Calculated properties

C6H6Cl6FeO9Ru2 (space group P-1, no. 2) was studied in optB88-vdW, where its net magnetic moment equals 0.1 μB per atom.
Rh2BaGe2 (space group I4/mmm, no. 139) was studied in DFT (r2SCAN), where its highest mode slope equals 3.0 cm-1/GPa, its highest mode Gruneisen parameter equals 0.73, its least Gruneisen parameter of modes from 50 cm-1 equals 0.4 and its bulk modulus equals 63 GPa.
FeMn3Si4 (space group R3, no. 146) (pH: 7) was studied in a Pourbaix diagram (r2SCAN, with tabulated energies of ions and oxides), where its driving force to decompose in water at pH 7 and 1.23 V equals 6.47 eV per atom, its share of its atoms other than O and H that dissolve or leave as gas at pH 7 and 1.23 V equals 50 % and its volume of the solids with oxygen that it turns into at pH 7 and 1.23 V, over its own equals 1.2.
Within DFT (r2SCAN), the interface between V3Al and amorphous ZrO2 (remark: a learned potential made the glass) is found to have a work function of the parted electrode of 3.926 eV and a unrelaxed work of separation of 2.949 J/m².
Within r2SCAN+rVV10 shifted to the HSE06 gap, C10H16O (space group P21, no. 4) is found to have an onset of direct absorption at 1 per μm of 7.03 eV, a calculated onset above band gap of 1.61 eV, an onset of direct absorption at 10 per μm of 7.29 eV, a direct absorption at 589 nm of 0.00 per μm and an efficiency of an ideal solar cell 0.5 μm thick by direct absorption of 0.0 %.
Within DFT (r2SCAN), amorphous Si26.3Al8.9Y5.3O31N28.6 (remark: a learned potential made the glass) is found to have a static dielectric constant of 8.749.
BaBPO5 (barium borophosphate) (space group P3221, no. 154) was studied in r2SCAN shifted to the HSE06 gap, where its onset of direct absorption at 1 per μm equals 8.39 eV, its calculated onset above band gap equals 0.86 eV, its onset of direct absorption at 10 per μm equals 8.78 eV, its direct absorption at 589 nm equals 0.00 per μm and its efficiency of an ideal solar cell 0.5 μm thick by direct absorption equals 0.0 %.
HfMgSc2 (space group P4/mmm, no. 123) was studied in DFT (r2SCAN), where its plasma frequency equals 2.95 eV, its rms Fermi velocity equals 3.05 ×10⁵ m/s, its resistivity times mean free path equals 18.4 ×10⁻¹⁶ Ω m², its lowest plasma frequency equals 1.56 eV, its highest plasma frequency equals 3.44 eV and its resistivity times mean free path along best axis equals 13.3 ×10⁻¹⁶ Ω m².
Within DFT (r2SCAN), Sn7Mn6Sc (space group Cm, no. 8) is found to have a volume of 20 Å³ per atom.
amorphous Fe-P (23 at.% P, balance Fe) was studied in DFT (r2SCAN) (remark: a learned potential made the glass), where its density equals 7.061 g/cm³, its mean coordination equals 12.215, its mean bond length equals 2.559 Å and its formation energy equals -0.135 eV/atom.
Within DFT (r2SCAN), PtRu4V5 (space group P4/mmm, no. 123) is found to have a net spin moment (with spin-orbit coupling) of 0.93 μB per formula unit.
Within DFT (PBEsol), ordered CaGaAlSe3.5S0.5 (space group Pm, no. 6) (remark: doubtful) is found to have a mean electronic relative permittivity of 6.161 and a long-wavelength refractive index (mean over directions) of 2.482.